First-principles data

Task: estimate the r²SCAN0 result for CaZrGeO5 in C2/c.
Answer: computed band gap 6.80 eV

Task: estimate the QSGW result for Zn₃P₂S₈ in P4̄n2, no. 118 (geometry: r2SCAN).
Answer: computed band gap 4.70 eV
Measurements on it find a band gap of 3.12 eV (optical).

Q: What does HSEsol give for ordered Ga₀.₂Al₀.₈P₀.₂Sb₀.₈ in R3m, no. 160 ((0001) biaxial strain, ε = +2%)?
A: The computed band gap is 0.66 eV.

Task: estimate the HSE06+D3(BJ) result for C2F3N in P21/c (at 1.5 GPa).
Answer: computed band gap 8.61 eV